Yb3AuO6 (P-1, no. 2); r2SCAN; magnetic moment: 0.00 μB/atom
1T-RhTe2; vdW-DF-cx; magnetic moment: 0.00 μB/atom
AgNiSe2 (R-3m, no. 166); r2SCAN; magnetic moment: 0.00 μB/atom
Ba2RuO3 (Immm, no. 71); r2SCAN; magnetic moment: 0.00 μB/atom
HoTi2Ga4 (I4/mmm, no. 139); r2SCAN (remark: 4f moments left out); magnetic moment: 0.00 μB/atom
epsilon-Fe3Ge; TASK; magnetic moment: 2.01 μB/atom [observed: saturation moment per atom 1.65 μB (hexagonal D0_19 (ε), 0 K)]
BaV6O11 (Cmcm, no. 63); r2SCAN+U; magnetic moment: 0.56 μB/atom
SmCuS2 (P2_1/c, no. 14); r2SCAN+rVV10 (remark: 4f moments left out); magnetic moment: 0.00 μB/atom
CrRhPd6 (P4/mmm, no. 123); PBEsol (remark: doubtful); magnetic moment: 0.00 μB/atom
SrCa2Ga (Cmcm); r2SCAN; magnetic moment: 0.23 μB/atom
V2Pd2N (R-3m, no. 166); r2SCAN (remark: the magnetic order is undecided); magnetic moment: 0.00 μB/atom
FeCu (P4/mmm, no. 123); OFR2; magnetic moment: 1.36 μB/atom [observed: FeCu (alloy, Fm-3m): saturation moment per atom 1.162 μB (0 K, saturation magnetization)]
Mg3IrO6 (R-3); r2SCAN; magnetic moment: 0.00 μB/atom
Cr4Rh4Ir5 (I4/m, no. 87); r2SCAN; magnetic moment: 0.00 μB/atom
A-Gd2O3, shear strain of +3.6% between the [11-20] and [1-100] directions; PBEsol; magnetic moment: 2.80 μB/atom
Ni3In (Pm-3m), +2% uniaxial strain along [110], other dimensions held; r2SCAN-L; magnetic moment: 0.20 μB/atom
Cd2HgMnS4 (R3m); PBEsol (remark: not the ground state); magnetic moment: 0.62 μB/atom
CoNi2Hg (P4/mmm, no. 123); PBEsol+SOC; magnetic moment: 0.65 μB/atom
CsFeO2 (I-42d, no. 122); r2SCAN; magnetic moment: 0.00 μB/atom
Ti4Au3Al2 (C2/m, no. 12); r2SCAN; magnetic moment: 0.00 μB/atom
Rb3Nd3SeS5 (P63); r2SCAN (remark: 4f moments left out); magnetic moment: 0.00 μB/atom
Ni4PdPt4 (I4/mmm, no. 139); r2SCAN; magnetic moment: 0.60 μB/atom
SmAgUO5 (P2_1/c, no. 14); r2SCAN+rVV10 (remark: 4f moments left out); magnetic moment: 0.00 μB/atom
Lu3AlO6 (R-3, no. 148); r2SCAN; magnetic moment: 0.00 μB/atom
PdAs2O6 (P-31m, no. 162); r2SCAN; magnetic moment: 0.00 μB/atom
Zr11VO24 (P1); r2SCAN+U (remark: the magnetic order is undecided); magnetic moment: 0.03 μB/atom
VS (Cm, no. 8), cell parameters taken from NbS; HSE12s; magnetic moment: 1.00 μB/atom
Fe3Ni4Ga (P4/mmm, no. 123); r2SCAN; magnetic moment: 1.40 μB/atom
CdTeO3 (Pnma); r2SCAN+rVV10; magnetic moment: 0.00 μB/atom
PdAlSn (F-43m); r2SCAN; magnetic moment: 0.00 μB/atom
Mn3Al2B2 (Cmmm, no. 65), spins antiparallel between neighbouring (001) planes; HISS; magnetic moment: 0.00 μB/atom
B20 MnSi, (001) surface plane, 8.9 Å thin film; r2SCAN; magnetic moment: 1.05 μB/atom